Calculated properties

| Formula | Space group | System | Theory | Remark | Result | lab value |
|---|---|---|---|---|---|---|
| Au7Ag2In2 | Immm | - | DFT-PBEsol | - | formation energy -0.11 eV per atom | - |
| Ca3Ag11 | Immm | - | DFT-r2SCAN | - | states at the Fermi level 0.32 per eV per atom | - |
| orthorhombic SiSe2(010) with a cubic Al(100) overlayer | - | - | r²SCAN+rVV10 | this method failed a lab check: work of separation | work of separation 0.251 J/m² | - |
| CaSc2S3 | P-3m1 | (0001) surface, ending in half a plane of Ca over S | DFT-r2SCAN | - | surface energy 1.21 J/m² | - |
| tetragonal CsPb2Br5 | I4/mcm | - | DFT-PBEsol | - | lattice constant a 8.377 Å; lattice constant c 15.257 Å | a = 8.493, c = 15.179 Å (layered tetragonal, single crystal, 300 K, single-crystal XRD) |
| PrRh2Si2 (praseodymium rhodium silicide) | I4/mmm | - | DFT-r2SCAN | - | permittivity at 633 nm (ε1) -2.2; permittivity at 633 nm (ε2) 16 | - |
| orthorhombic Cs2SO4 | - | - | vdW-DF3-opt2 | - | lattice constant a 8.190 Å; lattice constant b 6.205 Å; lattice constant c 10.860 Å | a = 8.218, b = 6.244, c = 10.916 Å (diffraction, on the paper's own axes) |
| Ba3MnRu2O9 (barium manganese ruthenium oxide) | P-3m1 | for T = 600 K | r²SCAN+U | - | cubic forces at classical thermal displacements percent of harmonic 24; four phonon percent of heat carrying phonons scattering 13; tunnelling percent of conductivity 22 | - |
| ScZrC (scandium zirconium carbide) | C2/m | - | DFT-r2SCAN | - | quadrupole coupling size (Zr) 6.56 MHz; highest NQR line (Zr) 1.77 MHz | - |
| Fe2BP3O12 | P6_3/m | (0001) surface plane, Fe-terminated, with 3 O beneath | r²SCAN+U | - | calculated gap at face 1.24 eV | - |
| 1T-VS2 | P-3m1 | tellurium incorporated on the vanadium sublattice, 11.1% Te doping | PBEsol+DMFT | - | largest lasting moment of a d shell in the paramagnet 0.540 μB; largest instantaneous moment of a d shell 1.876 μB | - |
| Tl2AgICl6 | C2/m | - | r²SCAN+rVV10 | - | energy above hull 93 meV/atom; cohesive energy 2.46 eV/atom; density 4.62 g/cm³; formation energy with spin-orbit coupling -0.704 eV/atom | - |
| vacancy-ordered double perovskite Rb2PtBr6 | - | - | r²SCAN+rVV10 | - | energy above hull 0.0 meV/atom; cohesive energy 3.04 eV/atom; density 5.07 g/cm³; formation energy with spin-orbit coupling -1.185 eV/atom | - |
| Ta4NbSe10 (tantalum niobium selenide) | Cm | - | r²SCAN+D3(BJ) | - | density of states within about 0.4 eV of the Fermi level 0.572 states/eV per atom | - |
| La8Bi4AsTe3 | R-3m | - | r²SCAN+rVV10 | - | volume 34.5 Å³ per atom | - |
| RhPSe | P2_13 | p-type carriers | HSE06 + SOC | - | highest power factor over relaxation time (300 K) 29 ×10¹⁰ W/(m K² s); highest power factor over relaxation time (600 K) 66 ×10¹⁰ W/(m K² s); highest power factor over relaxation time (900 K) 100 ×10¹⁰ W/(m K² s) | - |
| KTm2Cu3Se5 (potassium thulium copper selenide) | Cmcm | - | DFT-r2SCAN | - | bulk over shear modulus 1.66; longitudinal sound speed 3.79 km/s; transverse sound speed 2.19 km/s; mean sound speed 2.43 km/s; Debye temperature 258 K; minimum lattice thermal conductivity 0.58 W/(m K) | - |
| C:H glass (5 at.% H, ρ = 3.389 g/cm³) | - | - | r²SCAN+rVV10 | a learned potential made the glass; the glass is under strong stress; this method failed its lab check; its conductivities tend to be low | Allen-Feldman thermal conductivity at 300 K 2.62 W/(m K); thermal diffusivity at 300 K 1.33 mm²/s | - |
| Cs2MnSnTe4 | Fddd | - | r²SCAN+rVV10 | - | rms displacement along one axis at 298 K (Cs) 0.194 Å; rms displacement along one axis at 298 K (Mn) 0.169 Å; rms displacement along one axis at 298 K (Sn) 0.149 Å; rms displacement along one axis at 298 K (Te) 0.169 Å | - |
| Cu2BeSnTe4 (copper beryllium tin telluride) | I-4 | - | HSEsol | - | net magnetic moment 0.00 μB per atom | - |
| K4ZnGa12P10 (potassium zinc gallium phosphide) | I-43m | temperature: 600, bands: hse06, carriers: electrons, doping: 19 | r²SCAN's bands fitted to HSE06's (with spin-orbit coupling) | - | band gap of the bands used, in HSE06 with spin-orbit coupling 1.53 eV | - |
| Zr6CuSn | Pm-3 | - | DFT-PBEsol | - | volume 20.5 Å³ per atom | - |
| CsCuIBr6 | P1 | - | r²SCAN+rVV10 | - | mean electron effective mass 29.00 electron masses | - |
| EuYbH2Br2 | P4mm | europium-151 Mössbauer spectra | DFT-r2SCAN | - | isomer shift against EuF3 (Eu) -12.2 mm/s; quadrupole coupling (Eu) 6.97 mm/s; field gradient Vzz (Eu) 5.55 ×10²¹ V/m²; field gradient's asymmetry (Eu) 0.00 | - |